With LAK, we obtain for molybdenum (Mo) (space group Im-3m, no. 229) an electronic density of states near the Fermi level (within about 0.4 eV) of 0.575 states/eV per atom.
With PBEsol, we obtain for wurtzite boron monophosphide a frequency of the lowest Γ-point optical mode (negative values denote imaginary frequencies) of 209.6 cm^-1, an average lattice thermal conductivity at room temperature of 435.8 W/(m K), a κph(300 K) perpendicular to the c axis of 465.7 W/(m K), a phonon thermal conductivity along the c-axis at room temperature of 376.0 W/(m K) and a κl,avg (300 K, no isotope scattering) of 475.7 W/(m K). In experiments on BP (F-43m), the thermal conductivity is 350 W/(m K) (300 K), the thermal conductivity is 490 W/(m K) (295 K, time-domain thermoreflectance) and the thermal conductivity is 490 W/(m K).
Calculations on NaMo2P4H (space group P21/m) with r²SCAN+rVV10 yield a mean atomic volume of 15 Å^3/atom.
With VASP (PBEsol), we obtain for Al-doped (10^19.5 cm⁻³) GeSi with x_Si = 50% and a growth temperature of 850 °C (remark: an upper limit) a log10 of the number of compensating elementary charges per cm³ of 12.
Calculations on Pt4 Rb1 Tl1 (space group Cm, no. 8) with LDA yield an enthalpy of formation of -0.1 eV/atom.
With rev-vdW-DF2, we obtain for potassium magnesium hydride (KMgH3) (space group Pm-3m, no. 221) an enthalpy of formation of -0.3 eV/atom.
Calculations on As1 Co1 Li1 (space group F-43m, no. 216) with r²SCAN yield a mass density of 4.99 g cm⁻³, an energy above the lowest-energy combination of other phases of 161 meV per atom and a cohesion energy of 3.36 eV/atom.
Calculations on Gd2 Li1 N2 (space group P4/nmm, no. 129) with r²SCAN yield a shear modulus G of 57 GPa and a Young's modulus E of 138 GPa.